Computed values

GaMnPt2 (space group P4/mmm, #123); DFT-r2SCAN; real part of the dielectric function at 633 nm: 2.3; ε2 at 633 nm: 16
gallium phosphide (100) [F-43m] with a neodymium oxychloride (001) [P4/nmm] overlayer, lattice match 2; r²SCAN+rVV10; W_sep: 0.463 J/m2; shortest nearest-neighbor distance across the interface: 2.85 angstrom; dipole potential step across the interface: -0.251 eV
silica (SiO2) (space group P6322, #182), +1.6% uniaxial strain along [0001]; Vashishta (force field); lowest zone-centre optic mode frequency (negative when imaginary): -82.45 1/cm
Sc3TiO6 (space group Ia-3); DFT-r2SCAN (remark: the magnetic order is undecided); magnetic moment per atom: 0.10 μB per atom
Ge3BiGaTe6 (space group R3m); DFT-HSE06; electronic density of states near the Fermi level (within about 0.4 eV): 0.250 states/eV per atom
RhMgNa2O4 (space group P2/m, #10); DFT-r2SCAN; orbital-resolved DOS at EF for Rh 4d (eV⁻¹ per Rh atom): 1.74; orbital-resolved DOS at EF for O 2p (eV⁻¹ per O atom): 0.37
Pt2YGe (space group P63/mmc, #194); SCAN+rVV10; electronic density of states near the Fermi level (within about 0.4 eV): 0.388 states/eV per atom
Zr0.33Ti0.3Hf0.23Al0.14O1.93 glass; r²SCAN+rVV10 (remark: a learned potential made the glass); Cahill-Pohl minimum thermal conductivity at 300 K: 1.1 W/(m·K); glass-limit thermal conductivity from Cahill's formula for T ≫ ΘD: 1.2 W/(m·K); longitudinal wave velocity: 5.70 km/s; shear-wave velocity VS: 3.01 km/s
CoV3P4O16 (space group P1, #1); r²SCAN+U; me* at 3° from a: 3.5 m₀; electron effective mass at 3° from the normal to the ac plane: 3.9 m₀
zinc-blende indium phosphide, tantalum-for-indium substitution, in the growth that favours it most; r²SCAN+rVV10 with HSE06 band edges; defect formation energy ΔHD,q (q = +2, EF = EV): 1.36 eV; defect formation energy ΔHD,q (q = +1, EF = EV): 1.93 eV; defect formation energy ΔHD,q (q = 0, EF = EV): 2.84 eV; defect formation energy ΔHD,q (q = -1, EF = EV): 4.78 eV
Cm2PN4 (space group Pnma, #62); DFT-r2SCAN; ⟨V_Bader⟩(Cm): 16.6 Å³; average volume of phosphorus atoms by Bader partitioning: 3.2 Å³; average volume of nitrogen atoms by Bader partitioning: 13.2 Å³
orthorhombic Fe7C3 (space group Pnma, #62); DFT-r2SCAN; C44: 100 GPa; C55: 88.5 GPa; C66: 66.9 GPa
Al2GaN2As (space group P3m1, #156); vdW-DF2; volume per atom: 15.1 Å³/atom
4H-zinc sulfide (space group P63mc, #186), at 300 K; DFT-r2SCAN; median phonon MFP for thermal transport: 330 nm; median group velocity of heat-carrying phonons: 2.7 km/s; median phonon lifetime (heat-carrying modes): 110 ps
rock-salt scandium antimonide; DFT-r2SCAN; mass density: 5.44 g/cc; cohesive energy per atom: 4.41 eV/atom; total density of states (TDOS) at EF: 0.144 per eV per atom; vs experiment: cohesive energy = 774 kJ/mol (heats of formation)
silver aluminum sulfide (AgAlS2) (space group P3m1, #156), +1.5% biaxial strain in the (11-20) plane; PET-OMAD-S (machine-learned potential); volume per atom: 18.2 Å³/atom; vs experiment: unstrained AgAlS2 (P3m1): volume = 18.14 Å³/atom (diffraction)
Be22W (space group Fd-3m, #227); DFT-r2SCAN; volume per atom: 8.4 Å³/atom
Be2Na4K2O5 (space group P42/mnm, #136), hole carriers; HSE06 with spin–orbit coupling (remark: The holes are so heavy that they may hop rather than move in bands, which the calculation assumes); Seebeck coefficient at 900 K and a carrier concentration of 1e+18 cm⁻³: 827 μV/K; Seebeck coefficient at 900 K and a carrier concentration of 1e+19 cm⁻³: 629 μV/K; Seebeck coefficient at 900 K and a carrier concentration of 1e+20 cm⁻³: 430 μV/K; Seebeck coefficient at 900 K and a carrier concentration of 1e+21 cm⁻³: 227 μV/K
C6H6N2O5 (space group P21/c, #14), at 1 GPa; TM; computed min. direct gap: 2.477 eV
Co2RhAl (space group P4/mmm); DFT (LDA); electronic density of states near the Fermi level (within about 0.2 eV): 1.775 states/eV per atom; avg. Fermi velocity vF: 1.839 10⁵ m/s; spin polarisation near the Fermi level: -48.12 %; largest local spin magnetic moment μ_spin: 1.401 μB
sodium germanate (Na2GeO3) (space group Cmc21, #36); DFT-r2SCAN; electron m* (∥ c): 0.42 m₀; electron effective mass along the b axis: 0.44 m₀; electron effective mass along the a axis: 0.46 m₀
CdMgSi2P4 (space group I-4, #82), electron transport; r²SCAN with spin–orbit coupling; maximum power factor per unit relaxation time (PF/τ) at 300 K: 7.3 ×10¹⁰ W/(m K² s); maximum power factor per unit relaxation time (PF/τ) at 600 K: 24 ×10¹⁰ W/(m K² s); maximum power factor per unit relaxation time (PF/τ) at 900 K: 46 ×10¹⁰ W/(m K² s)
Cs3Mg2Cl7 (space group I4/mmm), electrons; HSE06 with spin–orbit coupling; Seebeck coefficient at 900 K and a carrier concentration of 1e+18 cm⁻³: -532 μV/K; Seebeck coefficient at 900 K and a carrier concentration of 1e+19 cm⁻³: -336 μV/K; Seebeck coefficient at 900 K and a carrier concentration of 1e+20 cm⁻³: -151 μV/K
orthorhombic barium orthosilicate, nitrogen-for-oxygen substitution, site 4c at 0.49 0.25 0.58; DFT-HSE06; trap level Et − Ev (2+/+): 1.58 eV; trap depth Ec − Et (2+/+): 4.85 eV; trap level Et − Ev (+/0): 1.91 eV; trap depth Ec − Et (+/0): 4.52 eV; trap level Et − Ev (0/-): 2.70 eV; trap depth Ec − Et (0/-): 3.73 eV
TcIn15Se16S8 (space group P1, #1); r²SCAN+rVV10; elastic shear modulus: 9 GPa; modulus of elasticity: 23 GPa
2H-molybdenum disulfide (space group P63/mmc, #194), potassium interstitial defect; r²SCAN+rVV10 with HSE06 band edges; trap level Et − Ev (+/0): 1.38 eV; trap depth Ec − Et (+/0): 0.09 eV
Sn3SbF9 (space group Pbcm); DFT-r2SCAN; root mean square displacement (RMSD) of Sn along the crystallographic a axis at 298 K: 0.147 angstrom; b-axis RMS displacement of Sn at 298 K: 0.139 angstrom; Sn c-axis RMS displacement at 298 K: 0.143 angstrom; root mean square displacement (RMSD) of Sb along the crystallographic a axis at 298 K: 0.143 angstrom; b-axis RMS displacement of Sb at 298 K: 0.123 angstrom; Sb c-axis RMS displacement at 298 K: 0.133 angstrom
SrSnOTe (space group Pnma), electrons; HSE06 with spin–orbit coupling; Seebeck coefficient at 300 K and a carrier concentration of 1e+18 cm⁻³: -582 μV/K; Seebeck coefficient at 300 K and a carrier concentration of 1e+19 cm⁻³: -384 μV/K; Seebeck coefficient at 300 K and a carrier concentration of 1e+20 cm⁻³: -196 μV/K; Seebeck coefficient at 300 K and a carrier concentration of 1e+21 cm⁻³: -61 μV/K
natisite-type TiNa2GeO5; r²SCAN shifted to the HSE06 gap; direct absorption onset at α = 1 μm⁻¹: 5.72 eV; computed absorption threshold measured from the band-gap energy: 0.39 eV; direct absorption onset at α = 10 μm⁻¹: 6.17 eV; linear absorption coefficient (direct transitions, 589 nm): 0.00 per μm; ideal solar cell efficiency η (thickness L = 0.5 μm, direct absorption): 0.0 %
Ba2V3F10 (space group C2/m); r²SCAN+U shifted to the HSE06 gap; principal refractive index at 589 nm (axis nearly normal to the ab plane): 1.59; principal refractive index at 589 nm (17° from a): 1.60; n(589 nm) at 15° from the b axis: 1.60
CaMg2Zn9 (space group C2/m), Al substituting for Zn (site 2 of 3), 1 in 27; DFT-PBEsol; energy of substitution: 0.23 eV
SnSr2Ge2 (space group Cmmm, #65); DFT-r2SCAN; real part of the dielectric function at 633 nm: -0.37; ε2 at 633 nm: 13